Computed values

Calculations on Al5P4As (Imm2) with r²SCAN yield a lowest optical phonon at the zone centre (negative if imaginary) of 96.31 cm⁻¹, a mean linear thermal expansion coefficient at 300 K of 3.231 10⁻⁶/K, a mean Grüneisen parameter at 300 K of 0.519, a heat capacity at constant pressure at 300 K of 207.7 J/(mol K) and an entropy at 298.15 K of 217.1 J/(mol K).
With PBEsol+DMFT, we obtain for Ti4AlC2S (P-6m2) an electronic heat capacity coefficient γ of 5.880 mJ/(mol K²).
Experimentally, MnGa4 (Im-3m) has a Sommerfeld coefficient of 9.15 mJ/(mol K²) (at low temperatures, by relaxation calorimetry, on several crystals glued together). Calculations on MnGa4 (Im-3m) ((111) biaxial strain, ε = -1%) with PBEsol+DMFT yield an electronic heat capacity coefficient γ of 18.015 mJ/(mol K²).
With r2SCAN, quasi-harmonic to first order, at constant pressure, with the electrons' part, if any, we obtain for Sc3AsTe2 (C2/m) a heat capacity at constant pressure at 300 K by r2SCAN of 147.0 J/(mol K).
Calculations on ZrIr3B4 (P63/m) with r²SCAN yield an energy above hull of 4 meV/atom, a cohesive energy of 7.05 eV/atom, a states at Fermi level of 0.32 per eV per atom, an unenhanced Sommerfeld coefficient of 6.08 mJ/(mol K²), a density of 13.44 g/cm³ and a formation energy with spin-orbit coupling of -0.555 eV/atom.
With r2SCAN+rVV10, we obtain for CaY2Te2Se2 (P2/m) an isochoric heat capacity (50 K) of 69.3 J/(mol K), an isochoric heat capacity (100 K) of 129.5 J/(mol K), an isochoric heat capacity (200 K) of 161.0 J/(mol K), an isochoric heat capacity (298 K) of 168.0 J/(mol K), an isochoric heat capacity (600 K) of 172.9 J/(mol K) and an isochoric heat capacity (1000 K) of 174.3 J/(mol K).
Calculations on SrRu2Ge2B (P4/mmm) with r²SCAN yield an energy above hull of 46 meV/atom, a cohesive energy of 5.20 eV/atom, a states at Fermi level of 0.35 per eV per atom, an unenhanced Sommerfeld coefficient of 4.92 mJ/(mol K²) and a density of 7.46 g/cm³.
Calculations on ScCu3O6 (Cmmm) (under uniaxial strain of -1% in the [010] direction) with PBEsol+DMFT yield an electronic heat capacity coefficient γ of 26.59 mJ/(mol K²).
With r2SCAN+rVV10, we obtain for MgSn2Bi (P21/m) an energy above hull of 110 meV/atom, a cohesive energy of 2.84 eV/atom, a states at Fermi level of 0.34 per eV per atom, an unenhanced Sommerfeld coefficient of 3.20 mJ/(mol K²), a density of 7.20 g/cm³ and a formation energy with spin-orbit coupling of -0.014 eV/atom.
With PBEsol+DMFT, we obtain for Hf2NbC2N (I4mm) (on the lattice of Hf2ZrC2N) an electronic heat capacity coefficient γ of 4.410 mJ/(mol K²).
Calculations on YAg2Zn2 (I4/mmm) with r²SCAN yield an energy above hull of 72 meV/atom, a cohesive energy of 2.81 eV/atom, a states at Fermi level of 0.48 per eV per atom, an unenhanced Sommerfeld coefficient of 5.65 mJ/(mol K²) and a density of 7.53 g/cm³.
Calculations on Mn3AlC (Pm-3m) (double counting: fixed, bands: r2scan, kelvin: 600) with r2SCAN+DMFT at 600 K with a fixed double counting yield a magnetic ions' share of the states at the poorer edge of the gap by DMFT, taken as 0 if there is no gap or a wide band sets it of 0.00 % and an electronic heat capacity coefficient by DMFT of 53.5 mJ/(mol K²).
Calculations on Lu2RuCu3Si4 (P-4m2) with r2SCAN, quasi-harmonic to first order, at constant pressure, with the electrons' part, if any yield a heat capacity at constant pressure at 300 K by r2SCAN of 230 J/(mol K).
Calculations on BaGaAlO4 (C2) with r²SCAN yield a vibrational entropy (50 K) of 18.9 J/(mol K), a vibrational entropy (100 K) of 50.4 J/(mol K), a vibrational entropy (200 K) of 108.5 J/(mol K), a vibrational entropy (298 K) of 155.4 J/(mol K), a vibrational entropy (600 K) of 258.3 J/(mol K) and a vibrational entropy (1000 K) of 342.3 J/(mol K).
Calculations on CaPdSn2 (Cmcm) with PBEsol+DMFT yield an electronic heat capacity coefficient γ of 2.856 mJ/(mol K²).
Calculations on Sc2NiSe (Cmcm) with r²SCAN yield an energy above hull of 40 meV/atom, a cohesive energy of 4.93 eV/atom, a states at Fermi level of 0.74 per eV per atom, an unenhanced Sommerfeld coefficient of 7.00 mJ/(mol K²) and a density of 5.09 g/cm³.
Calculations on Ca2Ni15Zn2 (R-3m) with r²SCAN yield an energy above hull of 18 meV/atom, a cohesive energy of 4.13 eV/atom, a states at Fermi level of 0.99 per eV per atom, an unenhanced Sommerfeld coefficient of 44.5 mJ/(mol K²) and a density of 7.59 g/cm³.
With r²SCAN, we obtain for Ba2GaAl7 (P-4m2) an energy above hull of 16 meV/atom, a cohesive energy of 3.51 eV/atom, a states at Fermi level of 0.22 per eV per atom, an unenhanced Sommerfeld coefficient of 5.2 mJ/(mol K²) and a density of 3.76 g/cm³.
Calculations on ZrNi15Ge4 (P4/mmm) with r²SCAN yield an energy above hull of 18 meV/atom, a cohesive energy of 4.82 eV/atom, a states at Fermi level of 0.49 per eV per atom, an unenhanced Sommerfeld coefficient of 23.0 mJ/(mol K²) and a density of 9.21 g/cm³.
Calculations on Cs6K3GaSb4 (P63/mmc) with r2SCAN+rVV10 yield an isochoric heat capacity (50 K) of 239 J/(mol K), an isochoric heat capacity (100 K) of 311 J/(mol K), an isochoric heat capacity (200 K) of 339 J/(mol K), an isochoric heat capacity (298 K) of 344 J/(mol K), an isochoric heat capacity (600 K) of 349 J/(mol K) and an isochoric heat capacity (1000 K) of 349 J/(mol K).
Calculations on Mn2AlB2 MAB phase (Cmmm) with PBEsol+DMFT yield an electronic heat capacity coefficient γ of 17.230 mJ/(mol K²).
With r2SCAN+rVV10, we obtain for SrCa3Ni (Pmn21) an energy above hull of 55 meV/atom, a cohesive energy of 2.68 eV/atom, a states at Fermi level of 0.59 per eV per atom, an unenhanced Sommerfeld coefficient of 7.00 mJ/(mol K²) and a density of 2.42 g/cm³.
With r2SCAN+rVV10, we obtain for Na2PaI8 (C2/m) an energy above hull of 91 meV/atom, a cohesive energy of 2.91 eV/atom, a states at Fermi level of 0.05 per eV per atom, an unenhanced Sommerfeld coefficient of 1.2 mJ/(mol K²), a density of 4.39 g/cm³ and a formation energy with spin-orbit coupling of -1.023 eV/atom.
Calculations on amorphous Mo70Co30 with r²SCAN (remark: a learned potential made the glass; some cells are partly ordered) yield a vibrational entropy at 300 K of 3.97 k_B per atom and a zero-point energy of 31.5 meV/atom.